Crystal  Space group  System  Functional  Remark  Result  experiment
LiN3 (lithium nitride)  C2/m  -  r²SCAN, Reuss's bound, as under hydrostatic pressure  -  compression modulus 35 GPa  bulk modulus 19.1 GPa (equation of state)
La2FeIrPd2Sb4  P2_1/m  superlattice period 2 + 2  PBEsol  -  formation energy per atom -0.8 eV/atom  -
NaTl(SO4)2  C2/m  -  r2SCAN  -  hole mass along the b-axis 1.8 m_e; hole mass along an axis tilted 3° from [101] 2.9 m_e; hole mass along an axis tilted 10° from [10−1] 5.2 m_e  -
SrLa4Sb5 (strontium lanthanum antimonide)  Immm  -  r²SCAN+rVV10  -  λ at the reflectance dip 530 nm; reflectivity at the dip 29 %  -
TiVC  I-42d  -  r2SCAN  -  shortest V–C bond length 2.01 Å; shortest Ti–C bond length 2.09 Å  -
SrCaN (strontium calcium nitride)  R3m  -  r²SCAN+rVV10  -  real part of the dielectric function at 633 nm 6.3; ε″(633 nm) 3.1  -
ordered In0.25Ga0.75As0.25Sb0.75  R3m  (11-20)-oriented surface, 10.8 Å thick  PBEsol  -  calculated Eg 0.5 eV  -
C14H12N4PbS2  Pc  (100)-oriented surface, terminated by S (out of HS) over a half layer of C, N and Pb, from the bulk band edges  r²SCAN+rVV10  -  surface IP 6.7 eV  -
La4Hf3O12 (lanthanum hafnium oxide)  P-1  -  r2SCAN  -  formation energy per atom -3.7 eV/atom  -
Fr2MnBr4  P21/m  -  r²SCAN+U+rVV10 shifted to the HSE06 gap  -  refractive index along the b axis at 589 nm 1.77; index of refraction at 55° to the a-axis for a wavelength of 589 nm 1.78; RI at 589 nm (34° from the c axis) 1.78  -
Mn-Pd-Pt compound MnPd2Pt9  P4/mmm  fixed MnCo2Pt9 cell  MACE-MPA-0 (machine-learned potential)  -  VRH shear modulus G 83.46 GPa; modulus of elasticity (Hill average) 227.7 GPa; stiffness matrix element C11 348.1 GPa; stiffness matrix element C12 243.2 GPa; stiffness matrix element C13 242.3 GPa; stiffness matrix element C33 354.9 GPa  -
HfGe2Si3N8  Cc  -  PBEsol  -  static relative permittivity 10  -
Ni3SnN (nickel tin nitride)  Pm-3m  -1.5% (111) biaxial strain  HISS  -  D(E) averaged from about 0.2 eV below to about 0.2 eV above EF 0.265 states/eV per atom  -
C18H14O  P21  -  r²SCAN+rVV10  -  mean Bader effective charge QB of O -1.21 e  -
orthorhombic NdCrO3  -  -  r²SCAN+U and HSE06  -  wavenumber of the most intense infrared band 436 cm^-1; absolute infrared intensity of the most intense band 707 km/mol; total infrared intensity 4760 km/mol; frequency of the highest polar LO mode 711 cm^-1  -
Cr-Co-Ir compound CrCo2Ir  Cmcm  -  r2SCAN  -  Cr 3d orbital occupancy per atom 5.0; centre of gravity of the occupied Cr 3d states with respect to the Fermi energy -2.69 eV; Co 3d orbital occupancy per atom 7.7; centre of gravity of the occupied Co 3d states with respect to the Fermi energy -2.78 eV; Ir 5d orbital occupancy per atom 8.0; centre of gravity of the occupied Ir 5d states with respect to the Fermi energy -3.81 eV  -
Mg-Hf-Co compound MgHfCo2  P4/mmm  -  r2SCAN  -  DOS at the Fermi level 0.29 per eV per atom  -
Ba4PHS2  Imma  -  HSE06  -  calculated Eg 1.4 eV  -
film of rhombohedral ZnTiO3 (10-14) on cubic InP (110)  -  -  r²SCAN+rVV10  -  interfacial work of separation 0.380 J/m^2; smallest cross-interface atomic separation 1.68 Å; interfacial dipole energy 0.431 eV  -
Zr-Ni-Sn compound Zr2Ni2Sn  P4/mbm  -  r2SCAN  -  pressure shift rate of the highest-frequency vibrational mode 2.7 cm-1/GPa; Grüneisen constant of the highest-frequency vibration 1.54; γ_min for phonon modes with ω ≥ 50 cm-1 1.2; bulk modulus (K) 145 GPa  -
InAlWO6 (indium aluminum tungsten oxide)  P-31c  -  r2SCAN  -  αe 2.58; electron-polaron binding energy Eb 190 meV; electron polaron effective mass 1.9 m_e; hole Fröhlich coupling constant 3.97; polaron binding energy Ep (holes) 304 meV; average ħω_LO 71 meV  -
In-Ga-Sn compound In2Ga7Sn  Cmmm  -  r2SCAN  -  DOS at the Fermi level 0.39 per eV per atom  -
As2SeOBr2  Pm  -  r²SCAN+D3(BJ)  -  calculated smallest direct gap 1.501 eV  -
film of hexagonal Hf5Al3N (10-10) on antifluorite K2Te (110)  -  -  r²SCAN+rVV10  this method failed a lab check: work of separation  interfacial work of separation 0.75 J/m^2  -
LiYS2 (lithium yttrium sulfide)  I4_1/amd  +1.6% biaxial strain in (001), no Poisson relaxation  LDA  -  strain energy per atom 5.939 meV per atom; mean in-plane normal stress in the tension-positive convention 3.075 GPa  -
Ba4Te3Br2  C2/m  -  r²SCAN+rVV10  -  electron effective mass for density of states calculations 1.1 m_e; effective density of states at the conduction band edge at 300 K 2.8e+19 cm⁻³; energy separation between the two lowest conduction bands 0.78 eV; hole effective mass 1.4 m_e; valence-band density-of-states effective mass 2.7 m_e; effective density of states at the valence band edge at 300 K 1.1e+20 cm⁻³  -
LaSc2S4 (lanthanum scandium sulfide)  Cmcm  -  r2SCAN  -  minimum ħω_p over polarizations 1.53 eV; ratio of the second-largest to the largest principal plasma energy 0.45; solar absorptance of a flat surface 73 %; luminous transmittance in daylight (10 nm film) 88 %; plasmonic quality factor −ε1/ε2 at 633 nm 0.00; power reflection coefficient at 633 nm 13 %  -
Nb-Mo compound Nb8Mo  I4/mmm  (110)-oriented surface, 13.8 Å thick  r2SCAN  -  surface formation energy 2.3 J/m^2  -
CaPbHgCl6 (calcium lead mercury chloride)  P-31c  -  r²SCAN+rVV10  -  formation energy per atom -1.7 eV/atom  -
I4/mmm TiAl3(112) on Pmc21 AlInN2(010) [wurtzite (10-10)]  -  -  r²SCAN+rVV10  -  smallest cross-interface atomic separation 1.97 Å; interfacial dipole energy 0.39 eV  -
Sc-Pd-In compound ScPd8In2  C2/m  -  r2SCAN  -  real part of the dielectric function at 633 nm -4.3; ε″(633 nm) 19  -
Sr3Au2Zn2P4  P-3m1  -  HSE06  -  calculated Eg 0.0 eV  -